{"compound": "WVN₂", "space_group": "P-62m", "method": "PET-OMAD-S (machine-learned potential)", "mean linear thermal expansivity at room temperature [ppm/K]": 5.227, "thermodynamic Grüneisen parameter γth at room temperature": 1.639, "isobaric heat capacity at room temperature [J/(mol K)]": 74.12, "entropy at 298.15 K [J/(mol K)]": 62.40}
{"compound": "rock-salt HfN", "space_group": "Fm-3m", "method": "r2SCAN", "mean linear thermal expansivity at room temperature [ppm/K]": 6.529, "thermodynamic Grüneisen parameter γth at room temperature": 1.975, "isobaric heat capacity at room temperature [J/(mol K)]": 40.54, "entropy at 298.15 K [J/(mol K)]": 45.76, "experiment": "linear thermal expansion coefficient 6.9 10⁻⁶/K (fcc), heat capacity 40.4 J/(mol K), standard entropy 45.2 J/(mol K) (cubic, 298 K)"}
{"compound": "Mg₂Ge₂P₃N", "space_group": "C2", "method": "r2SCAN", "mean linear thermal expansivity at room temperature [ppm/K]": 4.389, "thermodynamic Grüneisen parameter γth at room temperature": 0.609, "isobaric heat capacity at room temperature [J/(mol K)]": 166.64, "entropy at 298.15 K [J/(mol K)]": 182.08}
{"compound": "ZrSiSe", "space_group": "P4/nmm", "method": "PBEsol", "mean linear thermal expansivity at room temperature [ppm/K]": 8.410, "thermodynamic Grüneisen parameter γth at room temperature": 1.293, "isobaric heat capacity at room temperature [J/(mol K)]": 68.49, "entropy at 298.15 K [J/(mol K)]": 80.46}
{"compound": "BiIn", "space_group": "F-43m", "method": "r2SCAN", "mean linear thermal expansivity at room temperature [ppm/K]": 4.424, "thermodynamic Grüneisen parameter γth at room temperature": 0.457, "isobaric heat capacity at room temperature [J/(mol K)]": 49.04, "entropy at 298.15 K [J/(mol K)]": 100.90, "experiment": "BiIn (B10 tetragonal, P4/nmm): linear thermal expansion coefficient 61 10⁻⁶/K (in the basal plane, 293 K), Grüneisen parameter 0.6 (298 K, approximate value)"}
{"compound": "ordered Al₀.₅Ga₀.₅N", "space_group": "Cm", "method": "PET-OMAD-S (machine-learned potential)", "mean linear thermal expansivity at room temperature [ppm/K]": 3.236, "thermodynamic Grüneisen parameter γth at room temperature": 0.724, "isobaric heat capacity at room temperature [J/(mol K)]": 33.48, "entropy at 298.15 K [J/(mol K)]": 27.64}
{"compound": "MgGeP2", "space_group": "I-42d", "method": "r2SCAN", "mean linear thermal expansivity at room temperature [ppm/K]": 4.097, "thermodynamic Grüneisen parameter γth at room temperature": 0.539, "isobaric heat capacity at room temperature [J/(mol K)]": 86.76, "entropy at 298.15 K [J/(mol K)]": 100.52}
{"compound": "face-centered cubic Ru", "method": "r2SCAN", "mean linear thermal expansivity at room temperature [ppm/K]": 8.095, "thermodynamic Grüneisen parameter γth at room temperature": 2.733, "isobaric heat capacity at room temperature [J/(mol K)]": 24.84, "entropy at 298.15 K [J/(mol K)]": 32.03, "experiment": "Ru (P63/mmc): heat capacity 24.1 J/(mol K) (298.15 K, evaluated compilation), standard entropy 6.82 cal/(mol K) (298 K, low-temperature calorimetry); Ru (hcp, P63/mmc): linear thermal expansion coefficient 6.4 10⁻⁶/K"}
{"compound": "B2 RuSc", "space_group": "Pm-3m", "method": "LDA", "mean linear thermal expansivity at room temperature [ppm/K]": 8.480, "thermodynamic Grüneisen parameter γth at room temperature": 1.680, "isobaric heat capacity at room temperature [J/(mol K)]": 48.32, "entropy at 298.15 K [J/(mol K)]": 62.24}
{"compound": "half-Heusler IrTiSb", "space_group": "F-43m", "method": "r2SCAN", "mean linear thermal expansivity at room temperature [ppm/K]": 6.376, "thermodynamic Grüneisen parameter γth at room temperature": 1.654, "isobaric heat capacity at room temperature [J/(mol K)]": 70.38, "entropy at 298.15 K [J/(mol K)]": 93.27}
{"compound": "TiFe", "space_group": "R-3m", "method": "PBEsol", "mean linear thermal expansivity at room temperature [ppm/K]": 7.363, "thermodynamic Grüneisen parameter γth at room temperature": 1.537, "isobaric heat capacity at room temperature [J/(mol K)]": 45.48, "entropy at 298.15 K [J/(mol K)]": 48.14, "experiment": "TiFe (Pm-3m): heat capacity 46.75 J/(mol K) (298 K); TiFe (cubic, Pm-3m): standard entropy 52.7 J/(mol K) (298 K)"}
{"compound": "AgAlTe2", "space_group": "I-42d", "method": "PBEsol", "mean linear thermal expansivity at room temperature [ppm/K]": 5.432, "thermodynamic Grüneisen parameter γth at room temperature": 0.623, "isobaric heat capacity at room temperature [J/(mol K)]": 94.68, "entropy at 298.15 K [J/(mol K)]": 166.32}
{"compound": "CaSrNBr", "space_group": "P2/m", "method": "PET-OMAD-S (machine-learned potential)", "mean linear thermal expansivity at room temperature [ppm/K]": 18.12, "thermodynamic Grüneisen parameter γth at room temperature": 1.600, "isobaric heat capacity at room temperature [J/(mol K)]": 94.60, "entropy at 298.15 K [J/(mol K)]": 132.64}
{"compound": "B2 ZnY", "system": "at 2 GPa", "method": "PBEsol", "mean linear thermal expansivity at room temperature [ppm/K]": 11.03, "thermodynamic Grüneisen parameter γth at room temperature": 1.252, "isobaric heat capacity at room temperature [J/(mol K)]": 50.44, "entropy at 298.15 K [J/(mol K)]": 82.18}
{"compound": "Ti₂MgCaO₆", "space_group": "R3", "method": "r2SCAN", "mean linear thermal expansivity at room temperature [ppm/K]": 7.587, "thermodynamic Grüneisen parameter γth at room temperature": 1.274, "isobaric heat capacity at room temperature [J/(mol K)]": 187.5, "entropy at 298.15 K [J/(mol K)]": 160.2}
{"compound": "Sc6AlSnC2", "space_group": "Fm-3m", "method": "PBEsol", "mean linear thermal expansivity at room temperature [ppm/K]": 7.670, "thermodynamic Grüneisen parameter γth at room temperature": 1.246, "isobaric heat capacity at room temperature [J/(mol K)]": 217.7, "entropy at 298.15 K [J/(mol K)]": 242.2}